First-principles data

GeO2 (space group P42/mnm), with the lattice vectors of OsO2 | PBE | frequency of the lowest Γ-point optical mode (negative values denote imaginary frequencies) 136.8 cm^-1
CdTe, biaxially strained by +2% in the (001) plane, cell otherwise fixed | PET-MAD-S 1.6 (machine-learned potential) | frequency of the lowest Γ-point optical mode (negative values denote imaginary frequencies) 121.0 cm^-1
O3-RhNaO2 | PBEsol | frequency of the lowest Γ-point optical mode (negative values denote imaginary frequencies) 175.0 cm^-1 | directionally averaged lattice thermal conductivity κL at room temperature 39.03 W/(m K) | lattice thermal conductivity perpendicular to the c axis at room temperature 54.28 W/(m K) | κL along the c axis at room temperature 8.538 W/(m K) | mean phonon thermal conductivity κph at room temperature, excluding phonon-isotope scattering 39.09 W/(m K)
WZrN (space group P4/nmm) | SevenNet-l3i5 (machine-learned potential) | frequency of the lowest Γ-point optical mode (negative values denote imaginary frequencies) 35.08 cm^-1
ordered Hf0.5Ti1.5N (space group Amm2) | PET-OMat-S (machine-learned potential) | frequency of the lowest Γ-point optical mode (negative values denote imaginary frequencies) 62.30 cm^-1
B2 ScAg (space group Pm-3m), +2% uniaxial strain along [001] | PET-OMAD-S (machine-learned potential) | frequency of the lowest Γ-point optical mode (negative values denote imaginary frequencies) 169.0 cm^-1
layered LiCoO2 (space group R-3m), -0.75% biaxial strain in the (0001) plane | PET-OMAD-S (machine-learned potential) | frequency of the lowest Γ-point optical mode (negative values denote imaginary frequencies) 253.6 cm^-1 | directionally averaged lattice thermal conductivity κL at room temperature 30.91 W/(m K) | lattice thermal conductivity perpendicular to the c axis at room temperature 42.30 W/(m K) | κL along the c axis at room temperature 8.132 W/(m K) | mean phonon thermal conductivity κph at room temperature, excluding phonon-isotope scattering 31.58 W/(m K); vs experiment: unstrained LiCoO2 (R-3m): thermal conductivity = 4 W/(m K) (polycrystal, 280 K, steady-state)
PtCu2W (space group P4/mmm) | PBEsol | frequency of the lowest Γ-point optical mode (negative values denote imaginary frequencies) 63.67 cm^-1